First-principles data

crystal	symmetry	theory	volume [Å³/atom]	experimental value
SiS2-type BeBr2	-	DFT (PBE)	36.0	volume 26.77 Å³/atom (diffraction)
Mg6GeSb	P4/nmm	vdW-DF-cx	24.0	-